Calculated properties

crystal; space group; system; method; remark; result; experiment
mercuric molybdate (HgMoO4); C2/c; -; DD-r2SCANH with spin-orbit coupling; -; calculated band gap 4.1 eV; -
CoH2Pd; R-3m; -; DFT-r2SCAN; -; total magnetic moment per atom 0.0 μB/atom; -
Cd3CsK2P3; P-62m; -; DD-RSH-CAM with spin-orbit coupling; -; calculated band gap 1.0 eV; -
F7Lu2Rb; Cmmm; -; DFT-r2SCAN; -; ΔH_f -4.1 eV/atom; -
rutile stannic oxide; P42/mnm; -; TPSS; -; calculated lowest direct bandgap 0.973 eV; band gap 3.6 eV (300 K, optical)
erbium orthophosphate (ErPO4); Cmcm; -; DFT-r2SCAN; 4f levels left out; calculated band gap 5.4 eV; -
B19 WIr; Pmma; (100) surface, 8.9 Å film; DFT-PBEsol; -; work function φ 5.1 eV; -
RhScSi; Pnma; -; DFT-r2SCAN; -; ΔH_f -1.2 eV/atom; -
RuSi4P4; P1; -; DFT-HSE06; -; calculated direct band gap 2.42 eV; -
ordered Ge0.4Si0.6; C2/m; (001) plane strained biaxially by +2.4%, remaining dimensions unchanged; GFN1-xTB (tight binding); doubtful; electron band mass 0.32 m₀; -
antifluorite lithium sulphide; -; -; DFT-PBE; -; "Hill shear modulus 33.08 GPa; VRH Young's modulus 78.09 GPa; c11 84.27 GPa; c12 18.93 GPa; c44 33.36 GPa; Poisson's ratio ν_H in the Hill approximation 0.180"; -
Cl5Na2Pd; C2/m; -; r2SCAN+rVV10; -; spin polarization ratio at the Fermi energy (absolute value) 3 %; -
calcium diazide (Ca(N3)2); Fddd; -; DFT-HSE06; -; calculated direct band gap 4.76 eV; -
Ru2Ti; I4/mcm; fixed TiSb2 cell; DFT-PBE; -; D(E) averaged from about 0.4 eV below to about 0.4 eV above E_F 1.651 states/eV per atom; -
Ba2MoO6Ti; I4/mmm; -; r2SCAN+U; -; "modulus of rigidity 92.4 GPa; Young's modulus of elasticity 236 GPa"; -
zinc aluminate spinel; Fd-3m; -; evGW0; -; calculated band gap 7.6 eV; -